Calculated properties

Heusler SnPd2Lu by PBEsol => lowest optical phonon at the zone centre (negative if imaginary) 78.56 cm⁻¹, mean linear thermal expansion coefficient at 300 K 15.92 10⁻⁶/K, mean Grüneisen parameter at 300 K 2.811, heat capacity at constant pressure at 300 K 102.84 J/(mol K), entropy at 298.15 K 183.80 J/(mol K)
pyrite FeS2 [No. 205], under 5 GPa pressure by PBEsol => lowest optical phonon at the zone centre (negative if imaginary) 228.4 cm⁻¹, mean linear thermal expansion coefficient at 300 K 6.211 10⁻⁶/K, mean Grüneisen parameter at 300 K 1.444, heat capacity at constant pressure at 300 K 59.64 J/(mol K), entropy at 298.15 K 47.49 J/(mol K) [experiment: FeS2 (Pa-3) at ambient pressure: linear thermal expansion coefficient = 9.25 10⁻⁶/K (283 to 338 K, precision X-ray powder diffraction), Grüneisen parameter = 1.47 (298 K, from measured expansion, compressibility, heat capacity), heat capacity = 62.17 J/(mol K) (298 K); FeS2 (pyrite, Pa-3) at ambient pressure: standard entropy = 52.93 J/(mol K) (298.15 K)]
2H-Ag by PBEsol => lowest optical phonon at the zone centre (negative if imaginary) 69.55 cm⁻¹, mean linear thermal expansion coefficient at 300 K 16.76 10⁻⁶/K, thermal expansion coefficient across the c axis at 300 K 15.75 10⁻⁶/K, thermal expansion coefficient along the c axis at 300 K 18.79 10⁻⁶/K, mean Grüneisen parameter at 300 K 2.448, heat capacity at constant pressure at 300 K 25.38 J/(mol K) [experiment: Ag (Fm-3m): linear thermal expansion coefficient = 19.2 10⁻⁶/K (298 K), linear thermal expansion coefficient = 19.1 10⁻⁶/K (99.95 wt% min purity), Grüneisen parameter = 2.4 (300 K, nominal value), heat capacity = 24.8 J/(mol K) (300 K); Ag (fcc, Fm-3m): linear thermal expansion coefficient = 18.9 10⁻⁶/K]
α-Hf by PBEsol => lowest optical phonon at the zone centre (negative if imaginary) 79.79 cm⁻¹, mean linear thermal expansion coefficient at 300 K 6.388 10⁻⁶/K, mean Grüneisen parameter at 300 K 1.145, heat capacity at constant pressure at 300 K 25.18 J/(mol K), entropy at 298.15 K 44.94 J/(mol K) [experiment: linear thermal expansion coefficient = 6 10⁻⁶/K (97.0 wt% Hf), Grüneisen parameter = 0.98, heat capacity = 26.2 J/(mol K), standard entropy = 43.6 J/(mol K) (α hexagonal)]
Al2CuNi [No. 160] by PET-OMAD-S (machine-learned potential) => lowest optical phonon at the zone centre (negative if imaginary) 72.21 cm⁻¹, mean linear thermal expansion coefficient at 300 K 17.98 10⁻⁶/K, mean Grüneisen parameter at 300 K 2.193, heat capacity at constant pressure at 300 K 94.16 J/(mol K), entropy at 298.15 K 114.52 J/(mol K)
Ga4As3Sb [No. 156] by PET-OMAD-S (machine-learned potential) => lowest optical phonon at the zone centre (negative if imaginary) 38.69 cm⁻¹, mean linear thermal expansion coefficient at 300 K 5.584 10⁻⁶/K, thermal expansion coefficient across the c axis at 300 K 3.930 10⁻⁶/K, thermal expansion coefficient along the c axis at 300 K 8.893 10⁻⁶/K, mean Grüneisen parameter at 300 K 0.603, heat capacity at constant pressure at 300 K 188.64 J/(mol K)
HgNa2O2 [No. 139] by PBEsol => lowest optical phonon at the zone centre (negative if imaginary) 103.9 cm⁻¹, mean linear thermal expansion coefficient at 300 K 26.57 10⁻⁶/K, thermal expansion coefficient across the c axis at 300 K 35.66 10⁻⁶/K, thermal expansion coefficient along the c axis at 300 K 8.380 10⁻⁶/K, mean Grüneisen parameter at 300 K 1.497, heat capacity at constant pressure at 300 K 112.95 J/(mol K)
SnKSb [No. 186] by PET-OMAD-S (machine-learned potential) => lowest optical phonon at the zone centre (negative if imaginary) 32.42 cm⁻¹, mean linear thermal expansion coefficient at 300 K 24.95 10⁻⁶/K, thermal expansion coefficient across the c axis at 300 K 11.21 10⁻⁶/K, thermal expansion coefficient along the c axis at 300 K 52.45 10⁻⁶/K, mean Grüneisen parameter at 300 K 1.445, heat capacity at constant pressure at 300 K 75.57 J/(mol K)
InBN2 [No. 115] by PBEsol => lowest optical phonon at the zone centre (negative if imaginary) 242.5 cm⁻¹, mean linear thermal expansion coefficient at 300 K 5.574 10⁻⁶/K, thermal expansion coefficient across the c axis at 300 K 7.285 10⁻⁶/K, thermal expansion coefficient along the c axis at 300 K 2.154 10⁻⁶/K, mean Grüneisen parameter at 300 K 1.351, heat capacity at constant pressure at 300 K 64.88 J/(mol K)
fluorite-type SrCl2 [No. 225] by PBEsol => lowest optical phonon at the zone centre (negative if imaginary) 141.3 cm⁻¹, mean linear thermal expansion coefficient at 300 K 22.87 10⁻⁶/K, mean Grüneisen parameter at 300 K 1.819, heat capacity at constant pressure at 300 K 74.70 J/(mol K), entropy at 298.15 K 114.09 J/(mol K) [experiment: linear thermal expansion coefficient = 24.2 10⁻⁶/K (300 K, smoothed values, cast specimen, fused quartz push-rod dilatometry), heat capacity = 18.07 cal/(mol K) (α, 298 K), standard entropy = 28 cal/(mol K) (298 K)]
Rh3Ni [P-6m2] by PET-OMAD-S (machine-learned potential) => lowest optical phonon at the zone centre (negative if imaginary) 102.7 cm⁻¹, mean linear thermal expansion coefficient at 300 K 9.792 10⁻⁶/K, thermal expansion coefficient across the c axis at 300 K 10.38 10⁻⁶/K, thermal expansion coefficient along the c axis at 300 K 8.623 10⁻⁶/K, mean Grüneisen parameter at 300 K 2.642, heat capacity at constant pressure at 300 K 95.72 J/(mol K)
Li2AgAl [F-43m] by PBEsol => lowest optical phonon at the zone centre (negative if imaginary) 185.0 cm⁻¹, mean linear thermal expansion coefficient at 300 K 21.02 10⁻⁶/K, mean Grüneisen parameter at 300 K 1.469, heat capacity at constant pressure at 300 K 90.72 J/(mol K), entropy at 298.15 K 107.16 J/(mol K)